Computed values

crystal & symmetry & system & method & remark & result & experimental value \\
\hline
C$_5$H$_{13}$ClN$_2$O & P2$_1$, #4 & - & r2SCAN+rVV10 & - & calculated smallest direct band-gap energy E$_g$,dir 5.59 eV & - \\
Li$_3$PdIn$_2$O$_6$ & C2/m, #12 & - & HSE & - & calculated smallest direct band-gap energy E$_g$,dir 2.04 eV & - \\
C10H8Br2CuN2 & C2/c & - & r2SCAN+rVV10 & - & calculated smallest direct band-gap energy E$_g$,dir 1.45 eV & - \\
LiHAt & C2/m, #12 & - & HSE & - & calculated smallest direct band-gap energy E$_g$,dir 4.97 eV; calculated band gap in the presence of spin-orbit coupling 3.99 eV; calculated minimum vertical band gap in the presence of SOC 4.02 eV & - \\
NaBaP3O9 & P212121 & on the r2SCAN structure & DD-r2SCANH with spin-orbit coupling & - & calculated smallest direct band-gap energy E$_g$,dir 10.08 eV & - \\
Sr$_4$NiO$_6$ & R$\bar{3}$c, #167 & - & HSE & - & calculated smallest direct band-gap energy E$_g$,dir 2.89 eV; calculated band gap in the presence of spin-orbit coupling 2.89 eV & - \\
Sr3SF3 & R-3 & - & HSE & - & calculated smallest direct band-gap energy E$_g$,dir 1.81 eV; calculated band gap in the presence of spin-orbit coupling 1.54 eV & - \\
BaZn$_2$O$_3$ & Immm, #71 & - & GGA-PBEsol & - & calculated smallest direct band-gap energy E$_g$,dir 2.03 eV & - \\
Ca5(PO4)3Br & P63/m & - & HSE & - & calculated smallest direct band-gap energy E$_g$,dir 6.25 eV & - \\
CsNaCuAs & P21/m & - & HSE & - & calculated smallest direct band-gap energy E$_g$,dir 1.69 eV; calculated band gap in the presence of spin-orbit coupling 1.24 eV & - \\
HfSn(BO3)2 & R-3 & - & HSE & - & calculated smallest direct band-gap energy E$_g$,dir 4.92 eV; calculated band gap in the presence of spin-orbit coupling 4.78 eV; calculated minimum vertical band gap in the presence of SOC 4.84 eV & - \\
CsIn$_2$Sn$_2$Br$_7$ & Imm2, #44 & - & HSE & - & calculated smallest direct band-gap energy E$_g$,dir 1.84 eV; calculated band gap in the presence of spin-orbit coupling 1.68 eV; calculated minimum vertical band gap in the presence of SOC 1.68 eV & - \\
double perovskite Sr$_2$InSbO$_6$ & - & - & HSE & - & calculated smallest direct band-gap energy E$_g$,dir 3.61 eV; calculated band gap in the presence of spin-orbit coupling 3.56 eV; calculated minimum vertical band gap in the presence of SOC 3.62 eV & band gap = 4.2 eV (powder, diffuse reflectance) \\
NiVO$_4$ & Imma, #74 & - & HSE & - & calculated smallest direct band-gap energy E$_g$,dir 2.07 eV & - \\
BaSm$_2$O$_4$ & Pnma, #62 & - & HSE & 4f levels left out & calculated smallest direct band-gap energy E$_g$,dir 4.62 eV & - \\
RbPbInCl$_4$ & I4mm, #107 & - & r2SCAN+rVV10 & - & calculated smallest direct band-gap energy E$_g$,dir 2.97 eV; calculated band gap in the presence of spin-orbit coupling 2.07 eV & - \\
Li$_8$NbO$_6$ & P$\bar{1}$, #2 & - & HSE & - & calculated smallest direct band-gap energy E$_g$,dir 2.04 eV & - \\
LaCrO4 & P21/c & - & HSE & - & calculated smallest direct band-gap energy E$_g$,dir 2.40 eV & - \\
Tl$_2$AgUSe$_4$ & P2/m, #10 & - & HSE & - & calculated smallest direct band-gap energy E$_g$,dir 0.97 eV & - \\
ZrGeF$_6$ & P2/c, #13 & - & HSE & - & calculated smallest direct band-gap energy E$_g$,dir 5.88 eV; calculated band gap in the presence of spin-orbit coupling 5.80 eV & - \\
Li2SO4·H2O & P21 & on the r2SCAN structure & G₀W₀@r2SCAN & - & calculated smallest direct band-gap energy E$_g$,dir 9.80 eV & - \\
CdP$_2$ & I4$_1$22, #98 & - & HSE & - & calculated smallest direct band-gap energy E$_g$,dir 2.16 eV; calculated band gap in the presence of spin-orbit coupling 1.36 eV & CdP2 (P43212): band gap = 2.02 eV (single crystal, 293 K), band gap = 2.06 eV (single crystal, 300 K) \\
NaTaS6 & Cc & - & HSE & - & calculated smallest direct band-gap energy E$_g$,dir 2.86 eV; calculated band gap in the presence of spin-orbit coupling 2.76 eV; calculated minimum vertical band gap in the presence of SOC 2.83 eV & - \\
AlCrS$_3$ & Pnma, #62 & - & HSE & - & calculated smallest direct band-gap energy E$_g$,dir 3.07 eV & - \\